Computed values

wolframite-type nickel tungsten oxide, temperature: 300 K; r2SCAN+U; frequency below which heat is carried (50%) 70 cm-1; frequency below which heat is carried (90%) 227 cm-1
LaYO2Te (space group No. 107), p-type carriers; HSE06 with spin–orbit coupling; Seebeck coefficient at 900 K (doping 1e+18 per cm³) 759 μV/K; Seebeck coefficient at 900 K (doping 1e+19 per cm³) 561 μV/K; Seebeck coefficient at 900 K (doping 1e+20 per cm³) 363 μV/K; Seebeck coefficient at 900 K (doping 1e+21 per cm³) 167 μV/K
La2Ru2Ga3 (space group P-1); r2SCAN meta-GGA; colour CIELAB (L*) 78; colour CIELAB (a*) 1; colour CIELAB (b*) 2; colour CIELAB (C*) 2
MgCdSe2 (space group P3m1); r2SCAN+rVV10; energy above hull 13 meV/atom; cohesive energy 3.22 eV/atom; density 4.49 g/cm³
α-lanthanum metaborate; Boltzmann equation in the hybrid HSE06; share of the lattice thermal conductivity that is tunnelling between modes at 300 K by the Boltzmann equation in HSE06 8.67 %; ratio of the best direction's lattice thermal conductivity to the worst's at 300 K by the Boltzmann equation in HSE06 3.35; lattice thermal conductivity in its worst direction at 300 K by the Boltzmann equation in HSE06 2.77 W/(m K); mean width of the phonons, as a share of their frequency, at 300 K by the Boltzmann equation in HSE06 1.76 %; mean lattice thermal conductivity in HSE06 at 300 K 5 W/(m K)
LHO (space group No. 36); r2SCAN meta-GGA (remark: signs depend on the cell's orientation); second-harmonic coefficient (d33) 0.94 pm/V; second-harmonic coefficient (d32) -0.44 pm/V; second-harmonic coefficient (d31) -0.32 pm/V
Y2AlCrO6 (11-3) surface (space group No. 14), O-terminated, with 3 O beneath; r2SCAN+U; surface energy 1.67 J/m2
PMW (space group No. 225); r2SCAN meta-GGA; electron effective mass 1.30 m_e
PbFCl-type lanthanum sulfofluoride; r2SCAN meta-GGA; theoretical band gap 1.87 eV [experiment: band gap = 2.71 eV (powder, diffuse reflectance)]
Ca5MgCu2 (space group Immm); r2SCAN meta-GGA; volume 31.1 Å³/atom
Ti2FeNi (space group No. 123); r2SCAN meta-GGA; mean Bader basin volume (Ti) 10.0 Å³; mean Bader basin volume (Fe) 16.6 Å³; mean Bader basin volume (Ni) 16.7 Å³
Hg3Te2Cl2 (space group I213); r2SCAN meta-GGA (remark: signs depend on the cell's orientation); second-harmonic coefficient (d14) -2.48 pm/V